Crystal; Space group; System; experiment; Functional; Remark; Result
TiLi2Al; Fm-3m; -; -; PBEsol; -; "elastic stiffness c44 76.32 GPa; direction-averaged Drude plasma frequency 3.474 eV; direction-averaged ρλ 14.44 10⁻¹⁶ Ω m²; Poisson's ratio (Voigt–Reuss–Hill average) 0.186; aggregate compressional wave velocity VP 7.068 km s⁻¹; transverse acoustic velocity vT in polycrystalline form 4.392 km s⁻¹"
In2AlSb3; I-4m2; -; -; PET-OMAD-S (machine-learned potential); -; "elastic stiffness c44 30.82 GPa; Poisson's ratio (Voigt–Reuss–Hill average) 0.283; Vickers hardness (empirical model) 3.502 GPa; aggregate compressional wave velocity VP 3.812 km s⁻¹; transverse acoustic velocity vT in polycrystalline form 2.096 km s⁻¹; Debye temperature from elastic constants 217.7 K"
Li2MgTl; #225; -; -; PBEsol; -; "elastic stiffness c44 39.19 GPa; Poisson's ratio (Voigt–Reuss–Hill average) 0.232"
body-centered cubic Li; -; -; C44 = 8.8 GPa (A2, single crystal, 298 K, adiabatic), plasma energy = 6.4 eV (Drude fit to optical data), Poisson's ratio = 0.362; PBEsol; -; "elastic stiffness c44 11.05 GPa; direction-averaged Drude plasma frequency 6.719 eV; direction-averaged ρλ 9.418 10⁻¹⁶ Ω m²; Poisson's ratio (Voigt–Reuss–Hill average) 0.357"
rutile-type O2Ru; -; -; -; PET-OMAD-S (machine-learned potential); -; "elastic stiffness c44 103.2 GPa; Poisson's ratio (Voigt–Reuss–Hill average) 0.344"
La2Mo3O10Zn; #119; -; -; MACE-MPA-0 (machine-learned potential); -; "elastic stiffness c44 26.82 GPa; Poisson's ratio (Voigt–Reuss–Hill average) 0.333; aggregate compressional wave velocity VP 5.083 km s⁻¹; transverse acoustic velocity vT in polycrystalline form 2.544 km s⁻¹; Debye temperature from elastic constants 355.0 K"
Mn2Ni; #139; -; -; MEAM (force field); not the ground state; "elastic stiffness c44 61.60 GPa; Poisson's ratio (Voigt–Reuss–Hill average) 0.345; aggregate compressional wave velocity VP 5.276 km s⁻¹; transverse acoustic velocity vT in polycrystalline form 2.566 km s⁻¹; Debye temperature from elastic constants 375.0 K"
cubic NZr; -; -; C44 = 138 GPa (295 K, neutron scattering), Poisson's ratio = 0.25, Debye temperature = 515 K (calorimetric, heat capacity); LDA; -; "elastic stiffness c44 125.5 GPa; Poisson's ratio (Voigt–Reuss–Hill average) 0.255; aggregate compressional wave velocity VP 8.198 km s⁻¹; transverse acoustic velocity vT in polycrystalline form 4.705 km s⁻¹; Debye temperature from elastic constants 687.6 K"
Ge2SiSn; #115; -; -; PBEsol; -; "elastic stiffness c44 48.95 GPa; Poisson's ratio (Voigt–Reuss–Hill average) 0.241; Vickers hardness (empirical model) 6.058 GPa; aggregate compressional wave velocity VP 4.885 km s⁻¹; transverse acoustic velocity vT in polycrystalline form 2.855 km s⁻¹; Debye temperature from elastic constants 324.0 K"
AlB2-type B2Sc; -; under 15 GPa; B2Sc (AlB2 type, P6/mmm) at ambient pressure: Debye temperature = 1020 K; PET-OMAD-S (machine-learned potential); -; "elastic stiffness c44 217.2 GPa; Poisson's ratio (Voigt–Reuss–Hill average) 0.144; aggregate compressional wave velocity VP 11.39 km s⁻¹; transverse acoustic velocity vT in polycrystalline form 7.345 km s⁻¹; Debye temperature from elastic constants 1150 K"
C2HfSi; #156; -; -; SevenNet-0 (machine-learned potential); -; "elastic stiffness c44 56.10 GPa; Poisson's ratio (Voigt–Reuss–Hill average) 0.342; aggregate compressional wave velocity VP 6.237 km s⁻¹; transverse acoustic velocity vT in polycrystalline form 3.059 km s⁻¹; Debye temperature from elastic constants 436.1 K"
rock-salt ScSb; Fm-3m; -; -; PBEsol; -; "elastic stiffness c44 23.13 GPa; Poisson's ratio (Voigt–Reuss–Hill average) 0.278; aggregate compressional wave velocity VP 4.646 km s⁻¹; transverse acoustic velocity vT in polycrystalline form 2.575 km s⁻¹; Debye temperature from elastic constants 294.0 K"
P2Pd2Sr; #69; -; P2Pd2Sr (I4/mmm): Debye temperature = 302 K (single crystal, calorimetric, relaxation calorimetry); PET-OMAD-S (machine-learned potential); -; "elastic stiffness c44 65.23 GPa; Poisson's ratio (Voigt–Reuss–Hill average) 0.296; aggregate compressional wave velocity VP 5.124 km s⁻¹; transverse acoustic velocity vT in polycrystalline form 2.760 km s⁻¹; Debye temperature from elastic constants 355.7 K"
Al2GaPSb2; #156; -; -; PBEsol; -; "elastic stiffness c44 29.47 GPa; Poisson's ratio (Voigt–Reuss–Hill average) 0.268; Vickers hardness (empirical model) 5.018 GPa; aggregate compressional wave velocity VP 4.967 km s⁻¹; transverse acoustic velocity vT in polycrystalline form 2.796 km s⁻¹; Debye temperature from elastic constants 312.9 K"
AgAl2Cu; #187; -; -; PET-OMAD-S (machine-learned potential); -; "elastic stiffness c44 29.88 GPa; Poisson's ratio (Voigt–Reuss–Hill average) 0.359; aggregate compressional wave velocity VP 4.835 km s⁻¹; transverse acoustic velocity vT in polycrystalline form 2.269 km s⁻¹; Debye temperature from elastic constants 310.1 K"
Ba; #229; -; C44 = 10 GPa (bcc), Poisson's ratio = 0.28 (A2, 298 K); PBEsol; -; "elastic stiffness c44 11.37 GPa; Poisson's ratio (Voigt–Reuss–Hill average) 0.220"
BaIr2P2; #139; -; Debye temperature = 292 K (ThCr2Si2-type tetragonal, ceramic, calorimetric, low-temperature specific heat); PET-OMAD-S (machine-learned potential); -; "elastic stiffness c44 39.32 GPa; Poisson's ratio (Voigt–Reuss–Hill average) 0.260; aggregate compressional wave velocity VP 4.155 km s⁻¹; transverse acoustic velocity vT in polycrystalline form 2.366 km s⁻¹; Debye temperature from elastic constants 291.1 K"
Ag2AuGa; #187; -; -; PBEsol; -; "elastic stiffness c44 30.15 GPa; direction-averaged Drude plasma frequency 7.073 eV; in-plane Drude plasma frequency 7.225 eV; Drude plasma energy ħω_p along the c axis 6.758 eV; direction-averaged ρλ 11.19 10⁻¹⁶ Ω m²; bulk resistivity × MFP, basal plane 10.22 10⁻¹⁶ Ω m²"
Ga3NAs2; I-4m2; -; -; PET-OMAD-S (machine-learned potential); -; "elastic stiffness c44 57.72 GPa; Poisson's ratio (Voigt–Reuss–Hill average) 0.279; Vickers hardness (empirical model) 6.947 GPa; aggregate compressional wave velocity VP 5.162 km s⁻¹; transverse acoustic velocity vT in polycrystalline form 2.857 km s⁻¹; Debye temperature from elastic constants 359.5 K"
Ga4Sr; #69; -; -; PET-OMAD-S (machine-learned potential); -; "elastic stiffness c44 13.17 GPa; Poisson's ratio (Voigt–Reuss–Hill average) 0.364; aggregate compressional wave velocity VP 3.495 km s⁻¹; transverse acoustic velocity vT in polycrystalline form 1.614 km s⁻¹; Debye temperature from elastic constants 197.7 K"
CsCl-type LaTl; -; -; -; PBEsol; -; "elastic stiffness c44 30.46 GPa; Poisson's ratio (Voigt–Reuss–Hill average) 0.365"
fcc Ca; #225; -; C44 = 16.3 GPa (fcc, single crystal, 295 K), Poisson's ratio = 0.305, longitudinal speed of sound = 4.18 km/s (fcc (A1), 348 K), transverse speed of sound = 2210 m/s (fcc (A1), 348 K); PBE; -; "elastic stiffness c44 17.85 GPa; direction-averaged Drude plasma frequency 4.593 eV; direction-averaged ρλ 11.35 10⁻¹⁶ Ω m²; Poisson's ratio (Voigt–Reuss–Hill average) 0.333; aggregate compressional wave velocity VP 4.634 km s⁻¹; transverse acoustic velocity vT in polycrystalline form 2.319 km s⁻¹"
Au; #225; under 6 GPa; "Au (Fm-3m) at ambient pressure: Poisson's ratio = 0.42 (hard drawn), longitudinal speed of sound = 3240 m/s (293 K, hard-drawn), transverse speed of sound = 1.2 km/s (polycrystal, 295 K); Au (fcc, Fm-3m) at ambient pressure: C44 = 42 GPa (298 K), Debye temperature = 162 K"; PBEsol; -; "elastic stiffness c44 46.75 GPa; Poisson's ratio (Voigt–Reuss–Hill average) 0.431; aggregate compressional wave velocity VP 3.555 km s⁻¹; transverse acoustic velocity vT in polycrystalline form 1.239 km s⁻¹; Debye temperature from elastic constants 164.9 K"
Heusler Cu2InTi; #225; -; -; PBEsol; -; "elastic stiffness c44 91.42 GPa; Poisson's ratio (Voigt–Reuss–Hill average) 0.330; aggregate compressional wave velocity VP 4.996 km s⁻¹; transverse acoustic velocity vT in polycrystalline form 2.519 km s⁻¹; Debye temperature from elastic constants 343.8 K"